r2SCAN run on InGa₂Sb₃ (Cmc2₁, orthorhombic) (remark: without LO-TO splitting) finished: highest optical phonon frequency at Γ = 217 cm-1
r2SCAN run on Mn₂AlSi (I4/mmm, tetragonal) (remark: without LO-TO splitting) finished: highest optical phonon frequency at Γ = 366 cm-1
r2SCAN run on MgZnS₂ (P3m1, trigonal), uniaxial strain ∥ [11̄00]: +2% (remark: without LO-TO splitting) finished: highest optical phonon frequency at Γ = 366 cm-1
HSE06+D3(BJ) run on BiN₂F₅ (Immm, orthorhombic) (remark: without LO-TO splitting) finished: highest optical phonon frequency at Γ = 2481 cm-1
rVV10 run on C13H16Ru (P-1) (remark: without LO-TO splitting) finished: highest optical phonon frequency at Γ = 3118 cm-1
r2SCAN run on strontium fluorosilicate (R3̄, rhombohedral) (remark: has imaginary modes; without LO-TO splitting) finished: highest optical phonon frequency at Γ = 720 cm-1
PBEsol run on BaPAs (P2₁/m, monoclinic) (remark: without LO-TO splitting) finished: highest optical phonon frequency at Γ = 366 cm-1
PBEsol run on TaNbWRu (P4mm, tetragonal) (remark: without LO-TO splitting) finished: highest optical phonon frequency at Γ = 242 cm-1
PET-OMAD-S+D3(BJ) (machine-learned potential) run on C₁₂H₁₄N₄O₆Zn (P1̄, triclinic) (remark: without LO-TO splitting) finished: highest optical phonon frequency at Γ = 3137 cm-1
MACE-MPA-0 (machine-learned potential) run on Ca₃PbO₅ (P4̄3m, cubic) (remark: without LO-TO splitting) finished: highest optical phonon frequency at Γ = 534 cm-1
PBEsol run on MgNb2Ni3 (P4/mmm), on the lattice of MgNb2Ir3 (remark: without LO-TO splitting) finished: highest optical phonon frequency at Γ = 202 cm-1
r2SCAN run on CaTiIrO6 (P-31c) (remark: has imaginary modes; without LO-TO splitting) finished: highest optical phonon frequency at Γ = 712 cm-1
PBEsol run on wurtzite beryllium telluride, external pressure of 4 GPa (remark: without LO-TO splitting) finished: highest optical phonon frequency at Γ = 548 cm-1; vs experimental value: BeTe (F-43m): highest zone-centre phonon 461 cm⁻¹ (film, Raman scattering)
PBEsol run on CdY₂Ag (P4/mmm, tetragonal), -1.2% equibiaxial strain in (001) (remark: doubtful: differences from other cells or methods may come from unequal k-meshes, smearings or other settings; without LO-TO splitting) finished: highest optical phonon frequency at Γ = 143 cm-1
r2SCAN run on CsKC₄N₆ (C2/c, monoclinic) (remark: without LO-TO splitting) finished: highest optical phonon frequency at Γ = 2269 cm-1
r2SCAN run on In₃S₄ (Fd3̄m, cubic) (remark: without LO-TO splitting) finished: highest optical phonon frequency at Γ = 292 cm-1
PBEsol run on ReFe₂Ni (P4/mmm, tetragonal), external pressure of 2.5 GPa (remark: doubtful: it relaxed to a cell whose proportions differ from the given one's by over 8%; without LO-TO splitting) finished: highest optical phonon frequency at Γ = 265 cm-1
r2SCAN run on InGa₄AsP₄ (R3m, rhombohedral) (remark: without LO-TO splitting) finished: highest optical phonon frequency at Γ = 385 cm-1
PBEsol run on CsRbRhCl₄Br₂ (I4̄m2, tetragonal) (remark: without LO-TO splitting) finished: highest optical phonon frequency at Γ = 323 cm-1
r2SCAN run on CsTlZn2P2 (P-3m1) (remark: without LO-TO splitting) finished: highest optical phonon frequency at Γ = 332 cm-1
BLYP run on CdBr2, sheet (remark: without LO-TO splitting) finished: highest optical phonon frequency at Γ = 161 cm-1
PET-OMat-S (machine-learned potential) run on V4FeNi (P4/mmm) (remark: without LO-TO splitting) finished: highest optical phonon frequency at Γ = 318 cm-1
r2SCAN+D3(BJ) run on hydrogen bromide phase III, external pressure of 0.5 GPa (remark: without LO-TO splitting) finished: highest optical phonon frequency at Γ = 2279 cm-1
optB88-vdW run on LiZn₂GaS₄ (I4̄2m, tetragonal) (remark: without LO-TO splitting) finished: highest optical phonon frequency at Γ = 411 cm-1
MACE-MPA-0 (machine-learned potential) run on Ca₄Zn₂N₂BiSb (P4/mmm, tetragonal) (remark: without LO-TO splitting) finished: highest optical phonon frequency at Γ = 508 cm-1
PET-OMat-S+D3(BJ) (machine-learned potential) run on Sb₂Se₂Te (R3m, rhombohedral), uniaxial strain ∥ [0001]: -2% (remark: without LO-TO splitting) finished: highest optical phonon frequency at Γ = 186 cm-1
HSE06 run on Li₂Be₂PAs (P4mm, tetragonal) (remark: without LO-TO splitting) finished: highest optical phonon frequency at Γ = 612 cm-1
optB88-vdW run on AuRhF₄ (Cmmm, orthorhombic) (remark: doubtful: it relaxed to a cell whose proportions differ from the given one's by over 8%; without LO-TO splitting) finished: highest optical phonon frequency at Γ = 492 cm-1
r2SCAN run on Ca₅Ir₃O₁₂ (P6̄2m, hexagonal) (remark: without LO-TO splitting) finished: highest optical phonon frequency at Γ = 671 cm-1; vs experimental value: highest zone-centre phonon 657.3 cm⁻¹ (single crystal, 295 K, polarised Raman scattering)
r2SCAN+rVV10 run on gallium(III) arsenide (P4₂/mnm, tetragonal) (remark: without LO-TO splitting) finished: highest optical phonon frequency at Γ = 287 cm-1; vs experimental value: GaAs (F-43m): highest zone-centre phonon 267.5 cm⁻¹ (zone-centre TO phonon)
r2SCAN+rVV10 run on W₂TiMoSe₈ (Pmm2, orthorhombic), sheared by +0.75% between the [010] and [100] axes (remark: without LO-TO splitting) finished: highest optical phonon frequency at Γ = 333 cm-1
MACE-MPA-0 (machine-learned potential) run on Hf₃TaNi₄ (P4/mmm, tetragonal) (remark: without LO-TO splitting) finished: highest optical phonon frequency at Γ = 143 cm-1